Calculated properties

With PET-OMat-S (machine-learned potential), we obtain for RuRe3 [P2_1/m, monoclinic] a volume of 15 Å³ per atom.

Calculations on Sc2Te5O13 [P-1, triclinic] with r2SCAN+rVV10 yield a volume of 14 Å³ per atom.

With r²SCAN, we obtain for Fe2VAl [Fm-3m] a volume of 11 Å³ per atom.

With PET-OMat-S (machine-learned potential), we obtain for BaSrNi6 [R-3m, rhombohedral] (6 GPa) a volume of 17 Å³ per atom.

Calculations on Cs2CoP4O12 [P2_1/c, monoclinic] with r2SCAN+U yield a volume of 16 Å³ per atom.

With HSE, we obtain for NbPtNi4 [F-43m, cubic] a volume of 12 Å³ per atom.

Calculations on AuCu4Sb [F-43m, cubic] with PET-OMat-S (machine-learned potential) yield a volume of 15 Å³ per atom.

With r²SCAN, we obtain for W4Cu [I4/m, tetragonal] a volume of 15 Å³ per atom.

With SG4, we obtain for TiZrC [R-3m, rhombohedral] a volume of 15 Å³ per atom.

As measured, AgTlTe (Pnma) has a volume of 27.44 Å³/atom (diffraction). Calculations on AgTlTe [P-6m2] with r²SCAN yield a volume of 31 Å³ per atom.

Calculations on Hg5Se2Te3 [I-4m2, tetragonal] with PET-MAD-S 1.6 (machine-learned potential) yield a volume of 33 Å³ per atom.

With r²SCAN, we obtain for InAl2N3 [P-3m1, trigonal] (3 GPa) a volume of 10 Å³ per atom.

Calculations on Ta2MnRu [P4/mmm, tetragonal] with r²SCAN yield a volume of 15 Å³ per atom.

Calculations on Ti3Ru2Cu [P4/mmm, tetragonal] with SG4 yield a volume of 14 Å³ per atom.

Calculations on Zr3Ni4Si4 [Immm, orthorhombic] with PET-OMat-S (machine-learned potential) yield a volume of 14 Å³ per atom.

With optPBE-vdW, we obtain for Mo2Ga2C [P6_3/mmc, hexagonal] a volume of 15 Å³ per atom.

Calculations on WPtCu [P4/nmm, tetragonal] with AM05 yield a volume of 14 Å³ per atom.

With GGA-PBEsol, we obtain for K2Sn4SeS7 [P1, triclinic] a volume of 29 Å³ per atom.

With HSE, we obtain for ZnCd3Te4 [R3m] a volume of 34 Å³ per atom.

With r²SCAN, we obtain for Al4CN2O [I-42m, tetragonal] (3 GPa) a volume of 11 Å³ per atom.

With r²SCAN, we obtain for Au2PdAl [Fmmm] a volume of 16 Å³ per atom.

With HSE, we obtain for WAs2 [P6_422, hexagonal] a volume of 16 Å³ per atom.

With HSE06+D3, we obtain for GeClF3 [Cmc2_1, orthorhombic] (4 GPa) a volume of 16 Å³ per atom.

With r²SCAN, we obtain for RhPdCuSn [F-43m, cubic] a volume of 15 Å³ per atom.